formula  space group  system  expt.  theory  result
Rh2O3(II)-type Al2O3  -  -  Al2O3 (α (sapphire), R-3c): band gap = 8.8 eV  r2SCAN  computed least direct gap 6.56 eV
AuAsS  P21, no. 4  spin-unpolarized  -  HSE06+D3  computed least direct gap 1.18 eV; density 7.91 g/cm³
KLi2SbCl6  R-3, no. 148  -  -  r2SCAN+rVV10  computed least direct gap 3.65 eV; computed band gap with spin-orbit coupling 3.48 eV
Cs4Ge(P2S6)2  C2/c  -  Cs4Ge(P2S6)2 (monoclinic): band gap = 3.1 eV  HSE06  computed least direct gap 3.22 eV; computed band gap with spin-orbit coupling 3.19 eV
MnFe(PO4)2  P21/m, no. 11  -  -  HSE06  computed least direct gap 2.71 eV
LiGa2Al3O8  P4332, no. 212  -  -  HSE06  computed least direct gap 5.95 eV; computed band gap with spin-orbit coupling 5.91 eV
Sn2P2S6  C2/m, no. 12  -  -  HSE06  computed least direct gap 1.83 eV; computed band gap with spin-orbit coupling 1.62 eV; computed least direct gap with spin-orbit coupling 1.81 eV
AgIn(CO3)2  R-3, no. 148  -  -  HSE06  computed least direct gap 4.40 eV; computed band gap with spin-orbit coupling 4.26 eV; density 4.73 g/cm³; energy above competing phases -66 meV/atom
scheelite-type CaMoO4  -  -  band gap = 3.87 eV (powder, optical band gap)  r2SCAN0  computed least direct gap 6.15 eV
C14H19NO4S  P21, no. 4  -  -  r2SCAN+rVV10  computed least direct gap 3.89 eV
orthorhombic SrPbO3  -  -  band gap = 1.76 eV (optical)  BLYP  computed least direct gap 0.74 eV
CuAuS  Cmcm  -  -  HSE06  computed least direct gap 1.75 eV; computed band gap with spin-orbit coupling 1.55 eV; computed least direct gap with spin-orbit coupling 1.71 eV
Mg7Mn5O12  P3m1, no. 156  -  -  r2SCAN+U  computed least direct gap 2.81 eV
Cs2NpO4(O2)  Immm, no. 71  -  -  HSE06  computed least direct gap 2.70 eV; computed band gap with spin-orbit coupling 2.57 eV
CaCu2SiSe4  I-42m  -  -  r2SCAN  computed least direct gap 1.68 eV
Li5Mn3Ti2O10  P-1, no. 2  -  -  r2SCAN+U  computed least direct gap 1.48 eV